DFT results

1. Sc2Co2Cu intermetallic (P4/mbm, #127): r2SCAN + SOC spin magnetization μ₀M 0.22 T
2. Y4PdGa12 (Im-3m): r2SCAN ε″ (interband, 0.5 eV) 107, ε″ (interband, 0.75 eV) 73, ε″ (interband, 1 eV) 55, ε″ (interband, 1.25 eV) 48, ε″ (interband, 1.5 eV) 36, ε″ (interband, 2 eV) 28
3. Nb6Mo intermetallic (C2/m, #12): PET-OMAD-S (machine-learned potential) Hill-averaged shear modulus G_H 34.41 GPa, Hill-averaged Young's modulus 96.35 GPa, ν_H 0.400, polycrystalline longitudinal sound velocity 4.789 km/s, transverse acoustic velocity v_T in polycrystalline form 1.953 km/s, elastic-constant Debye temperature T_D 255.1 K
4. rutile SnO2 (P42/mnm), +2.4% uniaxial strain along [100]: optB88-vdW average volume per atom 12.8 Å3/atom; vs expt.: unstrained SnO2 (P42/mnm): volume 11.92 Å³/atom (diffraction)
5. lanthanum platinum gallium nitride (LaPtGaN) (P4/nmm, #129): HSE06 electronic density of states near the Fermi level (within about 0.4 eV) 0.240 states/eV per atom
6. BaCsCO3F (P-6m2, #187): HSE06+BSE E_b (lowest direct exciton) 1.917 eV, real part of the complex refractive index at 589 nm with excitonic effects 1.665
7. V2MoAl (P42/mmc): r2SCAN average volume per atom 14.2 Å3/atom
8. TiMnPt2 intermetallic (P4/mmm, #123): r2SCAN Ti-projected spin moment magnitude from a calculation with spin-orbit coupling 0.78 μB, Mn-projected spin moment magnitude from a calculation with spin-orbit coupling 3.63 μB, net μ_spin (SOC) 2.90 μB per formula unit
9. Cr2Pd3Pt3 intermetallic (Fmmm, #69): r2SCAN (remark: not the ground state) calculated density 14.14 g cm⁻³, mean NN distance 2.748 angstrom, cell length a 7.771 angstrom, cell parameter along the b axis 7.773 angstrom, lattice parameter c 7.844 angstrom, avg. NN distance at the Cr site (12 neighbors) 2.756 angstrom
10. magnesium vanadium sulfide (Mg3VS4) (I4/mmm, #139), (001) face: r2SCAN+rVV10 γ_surf 0.71 J/m²
11. Pnma Ni2Si(001) on P-3m1 SnSe2(0001): r2SCAN+rVV10 smallest cross-interface atomic separation 2.34 angstrom, interface dipole Δ -0.821 eV
12. Ir5Pd intermetallic (Cmmm, #65): r2SCAN number of 5d electrons per iridium atom in filled states 7.8, mean energy of the filled iridium 5d states measured from the Fermi level -3.85 eV, number of 4d electrons per palladium atom in filled states 9.1, mean energy of the filled palladium 4d states measured from the Fermi level -3.99 eV
13. stannite-type copper cadmium tin selenide, -3.6% biaxial strain parallel to (100): r2SCAN lowest Γ-point phonon frequency excluding acoustic modes (imaginary reported as negative) 38.45 cm^-1
14. Bi2Rb3SbTe6 (C2/m, #12): r2SCAN+rVV10 shifted to the HSE06 gap theoretical absorption onset relative to the band gap 0.45 eV, lowest photon energy with direct absorption coefficient α_dir ≥ 10 μm⁻¹ 2.03 eV, direct-transition absorption coefficient α(589 nm) 13 per μm, limiting efficiency of a 0.5-micrometre-thick solar cell based on the direct absorption spectrum 19.7 %
15. lithium calcium manganese chloride (Li2CaMnCl6) (R3, #146): r2SCAN+U effective mass of electrons 13.00 m_0
16. cesium silver fluoride (CsAgF5) (Immm, #71): HSE06 theoretical bandgap 1.37 eV